First-principles data

[r²SCAN] tetragonal YRu2Si2 (I4/mmm, No. 139): shear modulus of elasticity = 88.0 GPa, Young's modulus of elasticity = 223 GPa, Poisson's coefficient ν = 0.27, theoretical density = 6.97 g/cm^3, bulk modulus B = 159 GPa, elastic anisotropy (universal index) = 0.21
[r2SCAN+rVV10] InTe (P-6m2): shear modulus of elasticity = 13.3 GPa, Young's modulus of elasticity = 33.5 GPa, Poisson's coefficient ν = 0.26, theoretical density = 5.63 g/cm^3, bulk modulus B = 21.2 GPa, elastic anisotropy (universal index) = 0.87 [measured: InTe (I4/mcm): bulk modulus 28.7 GPa (high-pressure diffraction); InTe (tetragonal, I4/mcm): density 6.29 g/cm³]
[r²SCAN] rhombohedral Sc8C3OS3 (R-3m, No. 166): shear modulus of elasticity = 92.9 GPa, Young's modulus of elasticity = 224 GPa, Poisson's coefficient ν = 0.20, theoretical density = 3.62 g/cm^3, bulk modulus B = 125 GPa, elastic anisotropy (universal index) = 0.14
[r2SCAN+rVV10] trigonal Zn2GaSbN4 (P-3m1, No. 164): shear modulus of elasticity = 85 GPa, Young's modulus of elasticity = 222 GPa
[r2SCAN+rVV10] La2InSe (Cmcm): shear modulus of elasticity = 28.1 GPa, Young's modulus of elasticity = 73.2 GPa, Poisson's coefficient ν = 0.30, theoretical density = 6.42 g/cm^3, bulk modulus B = 60.5 GPa, elastic anisotropy (universal index) = 2.1
[r²SCAN] cubic Co3Pt (Pm-3m, No. 221): shear modulus of elasticity = 101 GPa, Young's modulus of elasticity = 260 GPa
[r²SCAN] YCuGa (Pnma): shear modulus of elasticity = 53.2 GPa, Young's modulus of elasticity = 133 GPa, Poisson's coefficient ν = 0.25, theoretical density = 6.54 g/cm^3, bulk modulus B = 86.9 GPa, elastic anisotropy (universal index) = 0.19
[r2SCAN+rVV10] monoclinic La2YZrAs4 (P2/m, No. 10): shear modulus of elasticity = 54.7 GPa, Young's modulus of elasticity = 136 GPa, Poisson's coefficient ν = 0.24, theoretical density = 6.20 g/cm^3, bulk modulus B = 87.5 GPa, elastic anisotropy (universal index) = 0.95
[r²SCAN] hexagonal Eu5(PO4)3Cl (P63/m, No. 176): shear modulus of elasticity = 41.0 GPa, Young's modulus of elasticity = 105 GPa, Poisson's coefficient ν = 0.28, theoretical density = 5.95 g/cm^3, bulk modulus B = 76.7 GPa, elastic anisotropy (universal index) = 0.07
[r2SCAN+rVV10] rhombohedral In7Te10 (R32, No. 155): shear modulus of elasticity = 12 GPa, Young's modulus of elasticity = 30 GPa
[r²SCAN] rhombohedral Mg2HfZn9 (R-3m, No. 166): shear modulus of elasticity = 44.0 GPa, Young's modulus of elasticity = 114 GPa, Poisson's coefficient ν = 0.30, theoretical density = 7.25 g/cm^3, bulk modulus B = 93.5 GPa, elastic anisotropy (universal index) = 1.1
[r2SCAN+U] triclinic CoSn(SO4)2 (P-1, No. 2): shear modulus of elasticity = 29.7 GPa, Young's modulus of elasticity = 76.4 GPa, Poisson's coefficient ν = 0.29, theoretical density = 3.92 g/cm^3, bulk modulus B = 52.5 GPa, elastic anisotropy (universal index) = 0.91